First-principles data

formula & symmetry & case & functional & volume [Å³/atom] & experimental value \\
\hline
In$_3$Ga$_2$P$_4$As & Imm2, no. 44 & -1% biaxial strain in the (001) plane & HSE06 & 23.8 & - \\
YCo$_2$Si$_2$ & I4/mmm, no. 139 & - & OFR2 & 14.3 & - \\
Sr2Al3Ge & Pmm2 & - & PET-OMat-S (machine-learned potential) & 27.1 & - \\
Tl$_2$Ba$_3$SrCu$_2$HgO$_{10}$ & I4mm, no. 107 & - & r²SCAN+U & 16.6 & - \\
tantalum(IV) selenide & Fmm2, no. 42 & - & optB88-vdW & 23.2 & TaSe2 (P63/mmc): volume = 21.58 Å³/atom (diffraction) \\
ordered Cd$_{0.5}$Zn$_{0.5}$Se & Pna2$_1$, no. 33 & - & r²SCAN+rVV10 & 25.2 & - \\
Ni$_2$AgCu$_5$ & C2/m, no. 12 & +2% uniaxial strain along [001] & PBEsol & 11.8 & - \\
Ba$_3$HgSnSe$_2$S$_2$F$_4$ & C222$_1$, no. 20 & - & r2SCAN & 25.1 & - \\